First-principles data

[r2SCAN+rVV10 shifted to the HSE06 gap] monoclinic Tl2RuCl4F2 (#12): calculated onset above band gap = 0.04 eV, onset of direct absorption at 10 per μm = 3.05 eV, direct absorption at 589 nm = 3.6 per μm, efficiency of an ideal solar cell 0.5 μm thick by direct absorption = 15.6 %
[PET-OMAD-S (machine-learned potential)] HfTa3CN3 (Pm-3m): longitudinal speed of sound in a polycrystal = 5.824 km/s, transverse speed of sound in a polycrystal = 3.185 km/s, elastic Debye temperature = 478.9 K
[r2SCAN] CuSeS (Pmn21): energy of formation = -0.1 eV/atom
[r2SCAN+rVV10] orthorhombic CoPd2Ni5(001) surface (#71), 22.5 Å thin film: net moment = 0.8 μB/atom
[r2SCAN] orthorhombic Hf2ZrCoIr2Al3 (#38): mean Bader basin volume (Hf) = 13.3 Å³, mean Bader basin volume (Zr) = 13.4 Å³, mean Bader basin volume (Co) = 25.0 Å³, mean Bader basin volume (Ir) = 28.1 Å³, mean Bader basin volume (Al) = 9.1 Å³
[r2SCAN] tetragonal SrNiRhGe2 (#119): net moment = 0.0 μB/atom
[TM] orthorhombic Ag2FeSnS4 (#42): largest spin moment on one atom = 3.107 μB
[r2SCAN] Y4Mg3Zn (P4/mmm): states at the Fermi level per eV per atom of its element (Y 4d) = 1.24, states at the Fermi level per eV per atom of its element (Zn 3d) = 0.021
[r2SCAN+D3(BJ)] trigonal magnesium telluride (MgTe) (#164): lowest optical phonon at the zone centre (negative if imaginary) = 61.75 cm⁻¹, mean lattice thermal conductivity at 300 K = 5.848 W/(m K), lattice thermal conductivity across the c axis at 300 K = 8.142 W/(m K), lattice thermal conductivity along the c axis at 300 K = 1.261 W/(m K), mean lattice thermal conductivity at 300 K with a single isotope of each element = 5.975 W/(m K)
[r2SCAN] Y2Cu4AuGa3 (P-4m2): nearest neighbours (Cu–Ga) = 2.35 Å, nearest neighbours (Cu–Au) = 2.54 Å, nearest neighbours (Y–Cu) = 3.10 Å
[r2SCAN+rVV10] trigonal InSbSiSe5 (#156): density = 4.99 g/cm³, energy above competing phases = 236 meV/atom, cohesive energy = 3.23 eV/atom, states at Fermi level = 0.49 per eV per atom
[r2SCAN] hexagonal Nb7S8 (#187): density = 6.10 g/cm³, cohesive energy = 5.71 eV/atom, states at Fermi level = 0.525 per eV per atom
[RPBE] CaPtO3 (Cmcm): lattice constant a = 3.209 Å, lattice constant b = 10.114 Å, lattice constant c = 7.494 Å; vs expt.: a = 3.126, b = 9.92, c = 7.351 Å (on the paper's own axes)
[HSE06+D3(BJ)] rhombohedral W4MoS10 (#160), neutral sulfur vacancy (V_{S}) (site 8 of 10), 45-atom supercell, referenced to the pure elements (remark: doubtful: it includes the strain energy of another functional's geometry): defect formation energy = 4.0 eV
[r2SCAN+D3(BJ)] monoclinic scandium oxybromide (ScOBr) (#12): energy of formation = -3.2 eV/atom
[r2SCAN+rVV10] Ia-3 In2O3(110) on Ia-3 Y2O3(110): work of separation = 2.95 J/m², shortest distance across = 2.14 Å, interface dipole = 1.45 eV